Calculated properties

Task: estimate the PBE0@PBE result for a (110)-oriented monoclinic ordered Ge₀.₄Si₀.₆ surface [C2/m] (7.7-Å-thick slab passivated with hydrogen).
Answer: calculated band gap 2.80 eV

Q: What does r2SCAN+rVV10 give for monoclinic RhInAg₂F₈ [Cm]?
A: The calculated band gap is 0.51 eV.

Q: What does HSE06 give for orthorhombic VCs₃Se₄ [Pnma]?
A: The calculated band gap is 2.40 eV.

Task: estimate the GW (G0W0 from r2SCAN) result for tetragonal CsBrF [P4/mmm].
Answer: calculated band gap 5.80 eV

Task: estimate the r²SCAN result for trigonal NbBaO₂N [P3₁].
Answer: calculated band gap 2.10 eV
When NbBaO2N (alloy, Pm-3m) is measured, the band gap is 1.8 eV (optical absorption edge).

Task: estimate the HSE06 result for TbBiTe3 [R-3m] (remark: 4f levels left out).
Answer: calculated band gap 0.98 eV

Task: estimate the HSE06@PBE result for zinc-blende ZnO (-2.4% [110] uniaxial strain).
Answer: calculated band gap 2.42 eV
In the lab, unstrained ZnO (zinc blende, F-43m) shows a band gap of 3.27 eV.

Q: What does PBE+SOC give for cubic NaSr [Pm-3m]?
A: The calculated band gap is 0.00 eV.

Task: estimate the GW (G0W0 from PBE) result for GaAs (under +1.5% shear between [110] and [001]).
Answer: calculated band gap 0.79 eV
Experimentally, unstrained GaAs (F-43m) has a band gap of 1.42 eV (300 K, bulk).

Q: What does HSE03 give for hexagonal BN [P-6m2]?
A: The calculated band gap is 5.43 eV.
In experiments on it, the optical gap is 6.04 eV (deep-UV cryogenic micro-photoluminescence of the exciton).

Q: What does r²SCAN give for zinc-blende Si₀.₅Ge₀.₅ ((001)-plane biaxial strain: -1%)?
A: The calculated band gap is 0.66 eV.
Experimentally, Si0.5Ge0.5 (alloy, amorphous) has an optical gap of 1.45 eV (film, hydrogenated a-Si,Ge:H, about 50 at.% Ge, glow discharge, Tauc plot).

Task: estimate the r2SCAN+rVV10 result for rhombohedral Sn₆AgAs₂P [R-3m].
Answer: calculated band gap 0.00 eV

Task: estimate the HSE06 result for trigonal SiC [P3m1] (P = 5 GPa).
Answer: calculated band gap 2.68 eV
Experimentally, SiC (hexagonal, P63mc) at ambient pressure has a band gap of 3.0 eV (293 K).

Task: estimate the HSE06 result for tetragonal AgNaF₄ [I4/mcm].
Answer: calculated band gap 3.41 eV

Task: estimate the HSE06 result for molybdomenite (PbSeO₃).
Answer: calculated band gap 4.12 eV
Measurements on it find a band gap of 3.17 eV.

Task: estimate the r²SCAN result for NaCl-type NaBr ((110)-plane biaxial strain: -0.5%).
Answer: calculated band gap 5.03 eV
In the lab, unstrained NaBr (NaCl structure, Fm-3m) shows a band gap of 7.5 eV (approximate value).

Q: What does r²SCAN give for a freestanding sheet of TaHfSe₂Te₂ (uniaxial strain of +4% parallel to the shortest primitive vector)?
A: The calculated band gap is 0.00 eV.

Q: What does GW (G0W0 from PBE) give for antifluorite Rb₂S [Fm-3m] (P = 2 GPa)?
A: The calculated band gap is 3.79 eV.

Q: What does HSE06@PBE give for a freestanding sheet of orthorhombic GeSe (4 layers thick)?
A: The calculated band gap is 1.31 eV.
Experiment gives GeSe (Pnma) a band gap of 1.26 eV (nanostructure, 4 layers, diffuse reflectance).

Task: estimate the HSE06 result for a (0001)-oriented h-BN-type MgO surface (t_film = 6.3 Å).
Answer: calculated band gap 4.73 eV
Experimentally, bulk MgO (rock-salt, Fm-3m) has a band gap of 7.8 eV (approximate).

Q: What does PBE+rVV10L+U give for trigonal ordered Mg₀.₅Zn₀.₅O [P3m1] ((0001)-plane biaxial strain: -2%)?
A: The calculated band gap is 2.23 eV.
Experiment gives Mg0.5Zn0.5O (alloy) a band gap of 4.5 eV (film, metastable solid solution).

Q: What does GW (G0W0 from PBE) give for rhombohedral RbO₃Cl [R3m] (remark: doubtful: the step to a band edge, which was taken from another method's bands, may not hold here)?
A: The calculated band gap is 8.72 eV.

Q: What does GW (G0W0 from r2SCAN) give for LiBO2 [Pna21] (start: r²SCAN)?
A: The calculated band gap is 11.60 eV.
Measurements on LiBO2 (P21/c) find an optical gap of 7.56 eV (vacuum-UV transmission cutoff).

Task: estimate the HSE06 result for orthorhombic Ti₂PbCaO₆ [Pmc2₁].
Answer: calculated band gap 3.25 eV